K3Tl3CdF8 (R-3m) by r2SCAN => mean atomic volume 20.8 Å³/atom
HfO2 (P42/nmc), -3% biaxial strain in the (110) plane by PBEsol => mean atomic volume 10.4 Å³/atom [experiment: unstrained HfO2 (P21/c): volume 11.53 Å³/atom (diffraction)]
Al2Ag2Ca (I4/mmm) by r2SCAN => mean atomic volume 20.8 Å³/atom
RhNiAg2F8 (P2/m) by r2SCAN => mean atomic volume 13.8 Å³/atom
Pt9CrNb2 (P4/mmm) by r2SCAN => mean atomic volume 15.5 Å³/atom
SiH3Cl (monochlorosilane) (Pmn21) by PET-MAD-S 1.6+D3(BJ) (machine-learned potential) => mean atomic volume 16.1 Å³/atom
NbTi3Ge2C2 (P3m1) by r2SCAN => mean atomic volume 13.5 Å³/atom
PrAlH6 (R-3m) by r2SCAN => mean atomic volume 9.4 Å³/atom
Ta2AuAl (Cmm2) by PBEsol => mean atomic volume 16.8 Å³/atom
Fe3CrB2 (Fmm2) by r2SCAN => mean atomic volume 9.2 Å³/atom
Hf2Pt3Zn (P4mm) by r2SCAN => mean atomic volume 17.1 Å³/atom
Zn2Cd2Se3Te (C2) by Stillinger-Weber (force field) => mean atomic volume 26.6 Å³/atom
SnV2(PO4)3 (C2) by r2SCAN+U => mean atomic volume 13.1 Å³/atom
NpCa2Rb2O6 (C2/m) by r2SCAN => mean atomic volume 18.2 Å³/atom
RhNiCa2N2 (Pmmm) by r2SCAN => mean atomic volume 15.4 Å³/atom
HfGeSi2O8 (P3), ε_biax = -0.8% in the (0001) plane by PBEsol => mean atomic volume 18.5 Å³/atom
NpEuP2 (R-3m) by r2SCAN => mean atomic volume 24.7 Å³/atom
PdCuY2O6 (P21/c) by r2SCAN => mean atomic volume 11.3 Å³/atom
La6Ir3Ge (P21/m) by r2SCAN => mean atomic volume 29.5 Å³/atom
GaPOS3 (P1), +1.2% uniaxial strain parallel to [001] by PBEsol => mean atomic volume 20.7 Å³/atom
zinc-blende TiC (F-43m) by HSE06 => mean atomic volume 13.0 Å³/atom [experiment: TiC (Fm-3m): volume 10.13 Å³/atom (diffraction)]
Na3Ni2SbO6 (C2/m) by r2SCAN => mean atomic volume 10.8 Å³/atom
PbIn3 (Pm-3m) by BEEF-vdW => mean atomic volume 30.1 Å³/atom
Ba3AsI2 (C2/m) by r2SCAN+rVV10 => mean atomic volume 40.9 Å³/atom